Simulation summary

DFT (PBE) gives MnNaO4 in P3_121 an energy of formation of -1.46 eV/atom.
r2SCAN+U predicts that V2O3F in Amm2 has a density of 4.47 g/cm³. In experiments on V2O3F (rutile, P42/mnm), the density is 4.57 g/cm³ (X-ray density, X-ray cell).
r2SCAN meta-GGA gives NbSb2 in C2/m a width of the hyperbolic range of photon energy of 0.00 eV, a chroma C* of 2, a lightness L* of 76, a redness a* of 0.00, a yellowness b* of -2 and a share of sunlight that a flat surface absorbs of 51 %.
PBE+D3(BJ) gives a nanosheet of TaFeSe4 in Cm (2L) (remark: doubtful) a cleavage energy of 0.53 J/m2.
r2SCAN meta-GGA gives TiBi2O5 in Cmc2_1 (temperature: 300) a lattice thermal conductivity in its best direction at 300 K by the Boltzmann equation in r2SCAN of 1.65 W/(m K), a lattice thermal conductivity in its worst direction at 300 K by the Boltzmann equation in r2SCAN of 1.10 W/(m K), a ratio of the best direction's lattice thermal conductivity to the worst's at 300 K by the Boltzmann equation in r2SCAN of 1.51 and a mean lattice thermal conductivity with one isotope of each element at 300 K by the Boltzmann equation in r2SCAN of 1.35 W/(m K).
DFT-LDA gives AsI3 in R-3 a hole mass (harmonic mean over directions) of 0.900 m_e.
CHGNet 0.3.0+D3(BJ) (machine-learned potential) gives a nanosheet of GeSSe in P3m1 (1L) a cleavage energy of 0.40 J/m2.
r2SCAN+rVV10 with independent particles and HSE06's gap, at long wavelengths predicts that Al2SrTe4 in I422 has a long-wave birefringence by independent particles of 0.198 and a long-wave refractive index by independent particles of 2.60.
HSEsol predicts that GaAgRb2Br6 in Fm-3m has a theoretical band gap of 1.00 eV.
r2SCAN meta-GGA gives Al5FeSc in P4/mmm an energy of formation of -0.37 eV/atom.
r2SCAN meta-GGA gives Ti4NbGaTe2 in C2/m a density of 7.19 g/cm³, a cohesive energy of 4.61 eV/atom and a states at Fermi level of 0.87 per eV per atom.
r2SCAN+rVV10 gives BrCl in C2/m a theoretical band gap of 0.53 eV.
r2SCAN+U gives IrNiLu2O6 double perovskite a largest atomic moment of 1.64 μB, a magnetisation of 0.11 T and a lead of parallel spins over the best other order of 18 meV per magnetic atom.
r2SCAN+rVV10 gives Ga2TeSe2 in Cc a theoretical band gap of 0.93 eV.
AM05 predicts that GaReZn4 in F-43m has a density of states within about 0.2 eV of the Fermi level of 0.623 states/eV per atom.
DFT (PBEsol) predicts that fcc Al (+1% [110] uniaxial strain) has a volume of 16.3 Å³/atom. As measured, unstrained Al (Fm-3m) has a volume of 16.41 Å³/atom (diffraction).